Calculated properties

Calculations on AcMgPuO$_{6}$ [P312] with DFT (r2SCAN) yield a mean atomic volume of 15.0 Å³ per atom. Calculations on NiTi2NbN5 [C2/m] with DFT (r2SCAN) yield a mean atomic volume of 9.7 Å³ per atom. With DFT (PBEsol), we obtain for Ba$_{2}$Cd$_{2}$O$_{2}$SeTe [P3m1] a mean atomic volume of 25.9 Å³ per atom. With PET-OMat-S (machine-learned potential), we obtain for ordered K$_{2}$NaP$_{0.5}$Sb$_{0.5}$ [P$\bar{6}$m2] a mean atomic volume of 35.0 Å³ per atom. Calculations on VMo [Fd$\bar{3}$m] with DFT (r2SCAN) yield a mean atomic volume of 14.4 Å³ per atom. With DFT (PBEsol), we obtain for BaPtGe$_{3}$ [I4mm] a mean atomic volume of 21.1 Å³ per atom. Experiment gives it a volume of 21.31 Å³/atom (293 K, diffraction). Calculations on Cs$_{2}$CuCrS$_{4}$ [C2/c] with r²SCAN+rVV10 yield a mean atomic volume of 27.6 Å³ per atom. With DFT (r2SCAN), we obtain for Ba$_{8}$Ir$_{2}$Au [C2/m] a mean atomic volume of 48.2 Å³ per atom.